Computed values

orthorhombic Ca3Zn2Ga9 (Immm, orthorhombic) was studied in r2SCAN, where its reflectance at 450 nm equals 64 %, its reflectance at 550 nm equals 65 %, its reflectance at 633 nm equals 61 % and its reflectance at 650 nm equals 60 %.
Sr3ZnRhO6 (R-3c) was studied in r2SCAN, where its V/N equals 13.4 A^3/atom. Measurements on it find a volume of 13.48 Å³/atom (diffraction).
Within r2SCAN, cubic Cu3Ir4O12 (Im-3, cubic) is found to have a formation enthalpy of -0.79 eV atom⁻¹.
Within r2SCAN, tetragonal Li2LaInO4 (I-42m, tetragonal) is found to have a min. optical phonon freq. at Γ (imag. as negative) of 153.9 cm⁻¹, a mean high-frequency relative permittivity of 4.005, an orientationally averaged refractive index in the long-wavelength limit of 2.001 and a linear birefringence (e-ray index minus o-ray index) of 0.010.
Within r2SCAN+rVV10 and r2SCAN, orthorhombic Ba4GeSiS8 (Pmc21, orthorhombic) is found to have a piezoelectric stress coefficient e33 maximized over crystal orientation of 0.05 C/m², a longitudinal d_max of 1.4 pC/N, a largest piezoelectric shear constant d of 4.5 pC/N, an absolute hydrostatic piezoelectric constant dh of 0.3 pC/N, a highest longitudinal piezoelectric coefficient g of 12.5 mV m/N and a maximum k_t² of 0.0 %.
tetragonal CsMnAs (P4/nmm, tetragonal) was studied in r2SCAN+rVV10 and HSE06, where its vibrational frequency with the highest IR intensity equals 199 cm⁻¹, its maximum IR mode intensity equals 314 km/mol, its total infrared absorption intensity equals 390 km/mol and its highest longitudinal-optic (LO) polar mode frequency equals 229 cm⁻¹.
Within optB88-vdW, LiTaOsSn (F-43m) is found to have a formation enthalpy of -0.30 eV atom⁻¹.
tetragonal Ca5Pt2Sb (I4/mcm, tetragonal) was studied in r2SCAN, where its shear elastic modulus equals 21.3 GPa, its Young's modulus E equals 54.8 GPa, its Poisson's ratio ν equals 0.29, its mass density equals 5.37 g/cm^3, its B equals 41.6 GPa and its AU equals 0.52.
Within r2SCAN+rVV10, La2OTe2 (Ibam) (at 300 K) is found to have a single-grain lattice thermal conductivity κl (a axis, 100 nm grain) of 1.4 W/(m K), a phonon thermal conductivity in the b direction inside one 100 nm grain of 1.2 W/(m K) and a lattice contribution to the thermal conductivity along c within one grain of size 100 nm of 2.7 W/(m K).
Within r2SCAN+rVV10, monoclinic C4H12N2S2Zn (C2/c, monoclinic) is found to have a mean on-site interatomic force constant (IFC) for N of 752 N/m, a mean on-site interatomic force constant (IFC) for H of 234 N/m, a mean on-site interatomic force constant (IFC) for Zn of 162 N/m, a mean on-site interatomic force constant (IFC) for C of 755 N/m and a mean on-site interatomic force constant (IFC) for S of 181 N/m.
Within r2SCAN+U, trigonal Tl3NiMn2F9 (P-3m1, trigonal) is found to have a splitting between the top valence band and the next same-spin band of 0.00 eV.
Within MACE-MPA-0 (machine-learned potential), MgZnS2 (I41/amd) is found to have a V/N of 17.1 A^3/atom.